Simulation summary

Calculations on monoclinic SrCoTeO5 (space group C2/c) with HSE06 yield a calculated band gap of 2.8 eV.
Experimentally, V3Ge (Pm-3n) has a band gap of 0 eV (a metal, no gap). Calculations on A15 V3Ge (space group Pm-3n) with OFR2 yield a calculated band gap of 0.0 eV.
With evGW0, we obtain for Ca2GeO4 (space group Pnma) a calculated band gap of 6.8 eV.
Calculations on monoclinic InAl3Ga2N6 (space group Cm) (under biaxial strain of +3% in the (001) plane, other dimensions fixed) with LDA yield a calculated band gap of 2.0 eV.
Calculations on Tl3Bi2CrS6 (space group C2/m) with HSE06 yield a calculated band gap of 1.3 eV.
Calculations on Y3LuAl4 (space group Im-3m) with r2SCAN yield a calculated band gap of 0.0 eV.
Calculations on Li3Mg2NbO6 (space group Fddd) with HSE06 yield a calculated band gap of 5.4 eV.
Calculations on monoclinic LaScTa2O8 (space group C2) (-3% isotropic strain within the (100) plane) with evGW0@PBEsol yield a calculated band gap of 5.9 eV.
With r2SCAN+rVV10, we obtain for tetragonal BaYPdNiO5 (space group P4mm) (at 7.5 gigapascals) a calculated band gap of 0.0 eV.
Calculations on a (101) surface slab of Zr5Ga3 (with a thickness of about 7 Å) with r2SCAN yield a calculated band gap of 0.0 eV.
Calculations on hexagonal NaMgAt3 (space group P6_3/mmc) (at 3 gigapascals) with PBEsol yield a calculated band gap of 1.1 eV.
Calculations on orthorhombic AuTaO4 (space group I2_12_12_1) with r2SCAN yield a calculated band gap of 1.3 eV.
With HSE06, we obtain for orthorhombic Sr2BiMnS5 (space group Cmc2_1) a calculated band gap of 0.7 eV.
With HSE06, we obtain for SnPO4 (space group C2/m) a calculated band gap of 4.6 eV.
With HSE06, we obtain for trigonal Cs2Pb2Ti2O7 (space group P-3m1) a calculated band gap of 4.4 eV.
With HSE06, we obtain for tetragonal Rb2AgAlH6 (space group I4/mmm) a calculated band gap of 2.1 eV.
With r2SCAN+rVV10, we obtain for triclinic Na2AgICl6 (space group P1) a calculated band gap of 1.1 eV.
With r2SCAN+D4, we obtain for nitronium nitrate (nitrogen(V) oxide) (at 0.5 gigapascals) a calculated band gap of 1.5 eV.
Calculations on trigonal LiMgAlH6 (space group P321) with HSE06 yield a calculated band gap of 4.5 eV.
As measured, CaMnO3 (Pnma) has an optical gap of 1.55 eV (at room temperature, from the onset of optical conductivity). With HSE06, we obtain for orthorhombic perovskite calcium manganese oxide a calculated band gap of 2.5 eV.
Calculations on Sr15Sc32SnO64 (space group Fmm2) with HSE06 yield a calculated band gap of 3.1 eV.
Calculations on BiMg30CoO32 (space group P4/mmm) with r2SCAN+U yield a calculated band gap of 2.1 eV.
With r2SCAN, we obtain for tetragonal ordered Mg1.5Zn0.5Au (space group P4/mmm) a calculated band gap of 0.0 eV.
With HSE06, we obtain for triclinic RbReH2Cl8 (space group P-1) a calculated band gap of 1.0 eV.